Calculated properties

Crystal  Space group  experiment  Functional  Remark  Formation energy [eV/atom]
lutetium indium selenide LuInSe2  R3m  -  HSE06  doubtful: it includes the strain energy of another functional's geometry  -1.40
In2Ga2S3Te  Cm  -  r2SCAN  doubtful: it includes the strain energy of another functional's geometry  -0.64
cerium hafnium selenide Ce2HfSe5  Pnma  -  r2SCAN  -  -1.98
intermetallic Ba2Ni2Au  Immm  -  r2SCAN  -  -0.16
HfNF  R-3m  -  PBEsol  -  -2.57
SrCu2SiSe4  I222  -  r2SCAN  -  -0.84
intermetallic Pd3Mg2In  P-3m1  -  LDA  -  -0.72
barium bismuth zinc oxide Ba2BiZnO6  Fm-3m  -  r2SCAN  -  -1.90
InGeS  P4/nmm  -  MACE-MPA-0 (machine-learned potential)  -  -0.07
rubidium sodium platinum fluoride RbNaPtF6  P312  -  SevenNet-0 (machine-learned potential)  -  -2.08
RaCaGdBiO6  C2/c  -  r2SCAN  -  -2.54
intermetallic ScNi  Pm-3m  formation enthalpy = -89.4 kJ/mol (powder, direct synthesis calorimetry)  MS2  -  -0.42